formula  space group  system  theory  remark  result  experiment
bismuth dioxide  C2/c  -  r²SCAN+rVV10  -  volume 14 Å³/atom  volume = 13.98 Å³/atom (diffraction)
ZnRuZr  P-62m  -  HSE12  -  theoretical band gap 0.0 eV  -
Nb2Ti  Cmmm  -  GGA-PBEsol  -  volume 17 Å³/atom  -
AgAlTeS  Cc  (010) surface, ending in Ag over Te, from the bulk band edges  HSE  -  surface electron affinity 3.6 eV  -
thallium tin trichloride  R-3  -  r²SCAN+rVV10  -  mean electron mass 1.10 m_e  -
Cu2Sr2S3  C2/m  T = 300 K  r²SCAN  -  lattice thermal conductivity (a) 2.7 W/(m K); lattice thermal conductivity (b) 4.5 W/(m K); lattice thermal conductivity (c) 2.1 W/(m K)  -
K2Ac2IrO7  R-3c  -  r²SCAN  -  electron mass (in the ab plane) 3.1 m_e  -
ZrRuPtIn  F-43m  -  r²SCAN  -  unscreened plasma energy of free electrons 3.74 eV; lowest plasmon 13.80 eV; sunlight absorbed by an opaque piece 50 %; daylight through a 10 nm film 23 %; mean interband ε2 from 800 to 2500 nm 20  -
CuMn2B2  Cmmm  -  r²SCAN  -  largest atomic moment 2.96 μB; magnetisation 0.00 T; size of the spin polarisation at Fermi level 0.00 %; lead of parallel spins over the best other order -90 meV per magnetic atom  -
PtFr2H4  I4/mmm  -  GGA-PBEsol  doubtful  hole mass (harmonic mean over directions) 4.727 m_e  -
Ca4TeSF4  C2/m  -  SevenNet-0 (machine-learned potential)  -  lowest optical phonon at the zone centre (negative if imaginary) 54.90 cm⁻¹  -
PbS (100) (Fm-3m)/ZnS (110) (F-43m) heterointerface  -  -  r²SCAN+rVV10 with HSE06 band edges  -  valence offset (film less substrate) 1.69 eV; conduction offset (film less substrate) -1.27 eV  -